DFT results

[hybrid DFT (HSE06)] KInTe₂ (No. 119): calculated band gap = 1.37 eV
[LDA (VWN)] AlN, (0001) biaxial strain, ε = -1%: calculated band gap = 4.40 eV; vs experiment: unstrained AlN (wurtzite, P63mc): band gap = 6.0 eV (300 K)
[DD-RSH-CAM with spin-orbit coupling] Ba2GaNbO6 (Fm-3m): calculated band gap = 5.87 eV
[DFT (PBE)] InBN₂ (No. 115): calculated band gap = 0.71 eV
[DFT (PBE)] Mg₃FeB₈ (No. 65), under biaxial strain of +1.5% in the (001) plane, other dimensions fixed: calculated band gap = 0.00 eV
[DFT (PBEsol)] W₂IrPt (No. 25): calculated band gap = 0.00 eV
[DFT (r2SCAN)] KSrTiNbO₆ (No. 99): calculated band gap = 2.28 eV
[DD-r²SCANH with spin-orbit coupling] Lu₂GeO₅ (No. 15): calculated band gap = 6.89 eV
[PBE0] cubic Si₃N₄: calculated band gap = 5.51 eV; vs experiment: band gap = 4.8 eV (c (cubic))
[GW (G0W0 from PBEsol)] Mg₄STe₃ (No. 115), (001) biaxial strain, ε = +1.5%: calculated band gap = 3.24 eV
[DFT (r2SCAN)] TiTcSb (No. 139): calculated band gap = 0.00 eV
[DD-r²SCANH with spin-orbit coupling] Pb₂OI₂ (No. 12): calculated band gap = 2.86 eV
[PBE0@PBE] Mg₂SO (110) (No. 123), film thickness 14.6 Å: calculated band gap = 5.19 eV
[r²SCANh] SrAlHO2 (Ima2): calculated band gap = 4.06 eV
[HSE06+D3] CaCuTeI (No. 156): calculated band gap = 2.39 eV
[hybrid DFT (HSE06)] rock-salt PbTe (No. 225): calculated band gap = 1.14 eV; vs experiment: band gap = 0.19 eV (rock salt, 4 K, earlier experiment)
[DFT (r2SCAN)] Li₂CaTiO₄ (No. 31): calculated band gap = 5.27 eV
[DFT (r2SCAN)] Os (P6/mmm), no spin: calculated band gap = 0.00 eV; vs experiment: Os (P63/mmc): band gap = 0 eV (a metal, no gap)
[hybrid DFT (HSE06)] ideal β-cristobalite GeO₂: calculated band gap = 4.81 eV; vs experiment: GeO2 (amorphous): optical gap = 5.6 eV (absorption edge, fused glass)
[r²SCAN+rVV10] NaInSe2 (I-42d): calculated band gap = 1.89 eV
[hybrid DFT (HSE06)] CuAlTe₂ (No. 26): calculated band gap = 1.75 eV; vs experiment: CuAlTe2 (I-42d): band gap = 2.06 eV
[DD-r²SCANH with spin-orbit coupling] Mg₂GaTaO₆ (No. 146): calculated band gap = 6.99 eV
[DFT (LDA)] Ti₂InC (No. 194): calculated band gap = 0.00 eV; vs experiment: band gap = 0 eV (a metal, no gap)
[PBE0] SnGeSi8C10 (Pm): calculated band gap = 2.78 eV